First-principles data

At the r²SCAN level, Ga2SbSr5 (I4/mcm) shows a total magnetic moment per atom of 0.29 Bohr magnetons per atom. According to r²SCAN, Hf6BSb2 (P-62m) has a total magnetic moment per atom of 0.00 Bohr magnetons per atom. According to r2SCAN+U, CsIn2NpI6 (R3) has a total magnetic moment per atom of 0.40 Bohr magnetons per atom. At the r²SCAN level, MnCuZn2 (Fm-3m) shows a total magnetic moment per atom of 0.94 Bohr magnetons per atom. At the PBE0 level, Ni3P (I-4) shows a total magnetic moment per atom of 0.00 Bohr magnetons per atom. According to LDA, FeLiO6Pb2 (I4/m) has a total magnetic moment per atom of 0.16 Bohr magnetons per atom. At the HISS level, Al3Mn2Pt (Pmmm) (+−+− spin arrangement) (remark: doubtful: it relaxed to a cell whose proportions differ from the given one's by over 8%) shows a total magnetic moment per atom of 0.00 Bohr magnetons per atom. According to r²SCAN, B3KSi (R-3m) has a total magnetic moment per atom of 0.00 Bohr magnetons per atom. According to HSE06, Cu4FeS5 (I-4) has a total magnetic moment per atom of 0.20 Bohr magnetons per atom. At the r2SCAN+U level, CuFeO2 (Pna2_1) shows a total magnetic moment per atom of 0.00 Bohr magnetons per atom. Experimentally, CuFeO2 (delafossite, rhombohedral, R-3m) has a saturation moment per atom of 1.25 μB (powder, in a saturating field, 8 K, pulsed-field magnetization). At the vdW-DF-cx level, MoF5 (C2/m) shows a total magnetic moment per atom of 0.00 Bohr magnetons per atom. At the r²SCAN level, Cr2NaO8Rh (C2/m) shows a total magnetic moment per atom of 0.00 Bohr magnetons per atom. At the MVS level, Mn4PdAl5 (P4/mmm) shows a total magnetic moment per atom of 1.15 Bohr magnetons per atom. At the r2SCAN+U level, HfMo2O5 (Cmcm) shows a total magnetic moment per atom of 0.00 Bohr magnetons per atom. At the r²SCAN level, Fe3Lu2Mo (R-3m) shows a total magnetic moment per atom of 0.00 Bohr magnetons per atom. According to r²SCAN, P2PtSi3 (P1) has a total magnetic moment per atom of 0.00 Bohr magnetons per atom. At the r²SCAN level, Hf4CN (I41md) shows a total magnetic moment per atom of 0.00 Bohr magnetons per atom. According to r²SCAN, MgO9Os2Sr3 (P-3m1) has a total magnetic moment per atom of 0.00 Bohr magnetons per atom. According to r²SCAN, CaNb2O6 (C2/m) has a total magnetic moment per atom of 0.00 Bohr magnetons per atom. According to HSE06, O5RbTaTi (Pnma) has a total magnetic moment per atom of 0.00 Bohr magnetons per atom. According to r²SCAN, 3C-BaO3Os has a total magnetic moment per atom of 0.00 Bohr magnetons per atom. According to r²SCAN, KMo3O9Si2 (Ama2) (remark: the magnetic order is undecided) has a total magnetic moment per atom of 0.00 Bohr magnetons per atom. According to r²SCAN, FeNi15Sb4 (P2_1/m) (remark: the magnetic order is undecided) has a total magnetic moment per atom of 0.28 Bohr magnetons per atom. According to r²SCAN, ordered Ga1.75Al0.25O3 (P-1) has a total magnetic moment per atom of 0.00 Bohr magnetons per atom. At the r²SCAN level, Co2FeGa (P4/mmm) shows a total magnetic moment per atom of 1.27 Bohr magnetons per atom. Experimentally, Co2FeGa (Fm-3m) has a saturation moment per atom of 1.3 μB (low temperature compared to Tc, SQUID magnetometry). According to PBEsol, LaN4Sm3 (Pm-3m) (uniaxial strain ∥ [110]: -3.6%) has a total magnetic moment per atom of 1.88 Bohr magnetons per atom. At the B3LYP level, kieserite-type FeSO4·H2O (remark: in its own antiferromagnetic order) shows a total magnetic moment per atom of 0.00 Bohr magnetons per atom. According to r²SCAN, CoFeHfSc (P4mm) has a total magnetic moment per atom of 0.05 Bohr magnetons per atom. At the r²SCAN level, Al2MgN4Si (Pc) shows a total magnetic moment per atom of 0.00 Bohr magnetons per atom. According to r²SCAN, C2FeLa (Amm2) has a total magnetic moment per atom of 0.00 Bohr magnetons per atom. At the r²SCAN level, IrO6V2 (Cmmm) shows a total magnetic moment per atom of 0.12 Bohr magnetons per atom. At the r2SCAN+D4 level, Fe2LuO4 (R-3m) (remark: in its own antiferromagnetic order) shows a total magnetic moment per atom of 0.00 Bohr magnetons per atom. When Fe2LuO4 (R-3m) is measured, the saturation moment per atom is 0.4143 μB (charge-ordered layered rhombohedral-derived, magnetisation).